DFT results

Task: estimate the r2SCAN meta-GGA result for FeRhIr2 (Pmm2).
Answer: energy above the hull (EAH) 53 meV/atom, energy of cohesion 6.16 eV/atom, electronic density of states at the Fermi level N(E_F) 0.92 per eV per atom, unenhanced Sommerfeld coefficient γ 8.64 mJ/(mol K²), ρ 16.5 g/cm³ and formation energy per atom including spin-orbit coupling -0.082 eV/atom

Q: What does r2SCAN+rVV10 give for monoclinic U2Ac5S12 (C2/m)?
A: The energy above the hull (EAH) is 80 meV/atom, the energy of cohesion is 5.83 eV/atom, the electronic density of states at the Fermi level N(E_F) is 0.08 per eV per atom, the unenhanced Sommerfeld coefficient γ is 3.4 mJ/(mol K²), the ρ is 5.89 g/cm³ and the formation energy per atom including spin-orbit coupling is -2.251 eV/atom.

Task: estimate the r2SCAN meta-GGA result for orthorhombic Sr6CoC2N7 (P21212).
Answer: S_vib(50 K) 37 J/(mol K), S_vib(100 K) 130 J/(mol K), S_vib(200 K) 293 J/(mol K), S_vib(298 K) 411 J/(mol K), S_vib(600 K) 650 J/(mol K) and S_vib(1000 K) 838 J/(mol K)

Q: What does r2SCAN meta-GGA give for monoclinic Ag2Pt3Ba8 (C2/m)?
A: The energy above the hull (EAH) is 44 meV/atom, the energy of cohesion is 3.54 eV/atom, the electronic density of states at the Fermi level N(E_F) is 0.52 per eV per atom, the unenhanced Sommerfeld coefficient γ is 16.0 mJ/(mol K²), the ρ is 5.57 g/cm³ and the formation energy per atom including spin-orbit coupling is -0.504 eV/atom.

Task: estimate the PBEsol+DMFT result for tetragonal Ni4Co4AsP3 (I4mm).
Answer: Sommerfeld parameter γ 9.59 mJ/(mol K²)

Q: What does r2SCAN meta-GGA give for hexagonal Bi2CrZr3Hf3 (P-62m)?
A: The energy above the hull (EAH) is 83 meV/atom, the energy of cohesion is 5.08 eV/atom, the electronic density of states at the Fermi level N(E_F) is 0.57 per eV per atom, the unenhanced Sommerfeld coefficient γ is 12.15 mJ/(mol K²), the ρ is 10.56 g/cm³ and the formation energy per atom including spin-orbit coupling is -0.150 eV/atom.

Task: estimate the PBEsol+DMFT result for hexagonal Fe (P6/mmm).
Answer: Sommerfeld parameter γ 7.375 mJ/(mol K²)
In the lab, Fe (α, Im-3m) shows a Sommerfeld coefficient of 4.76 mJ/(mol K²) (corrected for lattice and spin-wave terms, low-temperature calorimetry).

Task: estimate the PBEsol+DMFT result for a tetragonal Ni2Hf2Mg(100) slab (P4/mbm) (slab thickness = 3.6 Å).
Answer: Sommerfeld parameter γ 10.920 mJ/(mol K²)

Q: What does PBEsol+DMFT give for rhombohedral NiCo3AgNb (R3m)?
A: The Sommerfeld parameter γ is 35.358 mJ/(mol K²).

Q: What does r2SCAN meta-GGA give for CaBi2O6 (P-31m)?
A: The minimum optical phonon frequency ω_min at the Γ point (imaginary modes negative) is 73.99 cm⁻¹, the directionally averaged linear coefficient of thermal expansion (CTE) at 300 K is 7.759 10⁻⁶/K, the Grüneisen constant γ at 300 K is 0.848, the heat capacity C_p at 300 K is 179.46 J/(mol K) and the entropy (298.15 K) is 196.83 J/(mol K).

Q: What does r2SCAN+rVV10 give for claudetite (As2O3) (P21/c)?
A: The S_vib(50 K) is 14.5 J/(mol K), the S_vib(100 K) is 37.0 J/(mol K), the S_vib(200 K) is 78.5 J/(mol K), the S_vib(298 K) is 113.0 J/(mol K), the S_vib(600 K) is 187.0 J/(mol K) and the S_vib(1000 K) is 247.5 J/(mol K).
When As2O3 (P21/c) is measured, the standard entropy is 117 J/(mol K) (claudetite, 298.15 K).

Task: estimate the r2SCAN+U, harmonic result for cubic quadruple perovskite Mn7CdO12.
Answer: high-to-low edge ratio of the lowest vibrational band gap in r2SCAN with a Hubbard U correction (1 if no gap exists) 1, E_ZPE (r²SCAN+U) 61.8 meV/atom and lattice vibrational entropy at 298 K from r²SCAN+U harmonic phonons 406 J/(mol K)

Task: estimate the r2SCAN+U result for 6H-NiTlF3.
Answer: S_vib(50 K) 23.5 J/(mol K), S_vib(100 K) 58.5 J/(mol K), S_vib(200 K) 117.5 J/(mol K), S_vib(298 K) 160.0 J/(mol K), S_vib(600 K) 242.0 J/(mol K) and S_vib(1000 K) 305.0 J/(mol K)

Q: What does r2SCAN meta-GGA give for orthorhombic Fe2ThSiC (Cmcm)?
A: The energy above the hull (EAH) is 0.0 meV/atom, the energy of cohesion is 5.94 eV/atom, the electronic density of states at the Fermi level N(E_F) is 0.14 per eV per atom, the unenhanced Sommerfeld coefficient γ is 1.65 mJ/(mol K²), the ρ is 8.57 g/cm³ and the formation energy per atom including spin-orbit coupling is -0.430 eV/atom.

Q: What does r2SCAN+rVV10 give for tetragonal EuCeO2Br2 (P4mm)?
A: The energy above the hull (EAH) is 0.0 meV/atom, the energy of cohesion is 5.66 eV/atom, the electronic density of states at the Fermi level N(E_F) is 1.45 per eV per atom, the unenhanced Sommerfeld coefficient γ is 20.46 mJ/(mol K²) and the ρ is 6.58 g/cm³.

Task: estimate the r2SCAN+rVV10, harmonic result for rhombohedral Zn4TeSe3 (R3m).
Answer: highest r2SCAN phonon frequency 246 cm⁻¹, phonon entropy at 298 K calculated with r2SCAN 297.6 J/(mol K), r2SCAN most negative phonon frequency (0 if no imaginary modes) 0 cm⁻¹, one-dimensional root-mean-square displacement of tellurium at 0 K from r2SCAN 0.0388 angstrom, Te phonon band center from r2SCAN 127 cm⁻¹ and tellurium mean force constant ⟨F⟩ calculated with r2SCAN 153 N/m

Task: estimate the r2SCAN+U result for monoclinic LiMnSO5H (P21/c).
Answer: C_V at 50 K 22.5 J/(mol K), C_V at 100 K 58.5 J/(mol K), C_V at 200 K 109.8 J/(mol K), C_V at 298 K 142.2 J/(mol K), C_V at 600 K 187.2 J/(mol K) and C_V at 1000 K 205.2 J/(mol K)

Task: estimate the PET-OMAD-S (machine-learned potential) result for cubic Pb4SeS3 (Pm-3m).
Answer: directionally averaged linear coefficient of thermal expansion (CTE) at 300 K 26.20 10⁻⁶/K, Grüneisen constant γ at 300 K 2.721, heat capacity C_p at 300 K 207.28 J/(mol K) and entropy (298.15 K) 385.36 J/(mol K)

Q: What does PBEsol+DMFT at 600 K with a fixed double counting, paramagnetic give for cubic Co2Lu (Fd-3m) (double counting: fixed, bands: pbesol, kelvin: 600)?
A: The PM-state E_gap (DMFT) is 0.0 eV, the DMFT mass renormalization is 1.47, the Sommerfeld coefficient γ per formula unit from DMFT is 9.0 mJ/(mol K²), the largest screened local moment along one axis from paramagnetic DMFT is 0.26 μB and the largest equal-time local moment along one axis in DMFT is 1.455 μB.
When Co2Lu (Fd-3m) is measured, the band gap is 0 eV (a metal, no gap) and the Sommerfeld coefficient is 26.55 mJ/(mol K²) (zero field, at 0 K, low-temperature heat capacity).

Task: estimate the PET-MAD, harmonic, on a structure that the potential relaxed and DFT didn't result for monoclinic Al2GaCo (Cm).
Answer: upper edge divided by lower edge of the lowest-frequency gap in the phonon spectrum computed with a machine-learning force field (1 without a gap) 1, ZPE (MLIP) 42.9 meV/atom and S_vib (298 K, MLIP) 105.6 J/(mol K)

Task: estimate the r2SCAN meta-GGA result for Zr4NbTe4 (I4/m).
Answer: energy above the hull (EAH) 0.0 meV/atom, energy of cohesion 5.18 eV/atom, electronic density of states at the Fermi level N(E_F) 0.46 per eV per atom, unenhanced Sommerfeld coefficient γ 9.72 mJ/(mol K²), ρ 7.18 g/cm³ and formation energy per atom including spin-orbit coupling -0.918 eV/atom

Task: estimate the r2SCAN meta-GGA result for tetragonal PdCoSr2N (P4/mmm).
Answer: energy above the hull (EAH) 39 meV/atom, energy of cohesion 4.00 eV/atom, electronic density of states at the Fermi level N(E_F) 0.16 per eV per atom, unenhanced Sommerfeld coefficient γ 1.85 mJ/(mol K²) and ρ 5.75 g/cm³

Task: estimate the r2SCAN meta-GGA result for orthorhombic AlGa2Rh5 (Pbam).
Answer: energy above the hull (EAH) 16 meV/atom, energy of cohesion 5.20 eV/atom, electronic density of states at the Fermi level N(E_F) 0.57 per eV per atom, unenhanced Sommerfeld coefficient γ 10.72 mJ/(mol K²) and ρ 10.37 g/cm³

Q: What does PBEsol with the coupling to phonons give for hcp Cd (remark: relaxed again to a c axis 6% shorter than its try's)?
A: The Sommerfeld coefficient is 0.75 mJ/(mol K²).
In the lab, it shows a Sommerfeld coefficient of 0.688 mJ/(mol K²) (from the heat capacity).